{"formula": "As3 Sn4", "sg": "R-3m", "xc": "r²SCAN with the coupling to phonons", "Sommerfeld coefficient γ in r2SCAN [mJ/(mol K²)]": 7.14, "lab value": "Sommerfeld coefficient 6.657 mJ/(mol K²) (in a structure assigned to a non-centrosymmetric group, from 0.37 to 2 K, by heat capacity, on a single crystal)"}
{"formula": "face-centered cubic zirconium", "xc": "r²SCAN with the coupling to phonons", "Sommerfeld coefficient γ in r2SCAN [mJ/(mol K²)]": 7.69, "lab value": "Zr (hcp, P63/mmc): Sommerfeld coefficient 2.9 mJ/(mol K²)"}
{"formula": "Nb2SnC MAX phase", "sg": "P63/mmc", "xc": "r²SCAN with the coupling to phonons", "Sommerfeld coefficient γ in r2SCAN [mJ/(mol K²)]": 5.51, "lab value": "Sommerfeld coefficient 3.148 mJ/(mol K²) (MAX phase, low-temperature heat capacity)"}
{"formula": "Bi3 Sr1", "sg": "Pm-3m", "xc": "r²SCAN with the coupling to phonons", "Sommerfeld coefficient γ in r2SCAN [mJ/(mol K²)]": 9.82, "lab value": "Sommerfeld coefficient 10.24 mJ/(mol K²) (from the heat capacity, on a single crystal)"}
{"formula": "hcp rhenium", "xc": "r²SCAN with the coupling to phonons", "Sommerfeld coefficient γ in r2SCAN [mJ/(mol K²)]": 3.00, "lab value": "Sommerfeld coefficient 2.35 mJ/(mol K²) (hcp)"}
{"formula": "La3Pt4", "sg": "R-3", "xc": "r²SCAN with the coupling to phonons", "Sommerfeld coefficient γ in r2SCAN [mJ/(mol K²)]": 12.33, "lab value": "Sommerfeld coefficient 15.47 mJ/(mol K²) (with under 20% LaPt₂ impurity, up to 2 K, by relaxation calorimetry, on a polycrystal)"}
{"formula": "AlB2-type scandium diboride", "sg": "P6/mmm", "xc": "r²SCAN with the coupling to phonons", "Sommerfeld coefficient γ in r2SCAN [mJ/(mol K²)]": 2.62, "lab value": "Sommerfeld coefficient 2.199 mJ/(mol K²)"}